Computed values

Sr3UO6 (P2_1/c) / r2SCAN meta-GGA / average volume per atom: 16 Å3/atom; vs expt.: volume 16.09 Å³/atom (diffraction)
BiAs2PO6 (P-1) / r2SCAN+rVV10 / average volume per atom: 15 Å3/atom
P63/mmc Hf(0001) on Pm-3m SrTiO3(100) / r2SCAN+rVV10 / smallest cross-interface atomic separation: 2.14 angstrom / interface dipole barrier: 0.65 eV
LaNi2Ge2 (P4/nmm) / r2SCAN meta-GGA / heat of formation: -0.7 eV atom⁻¹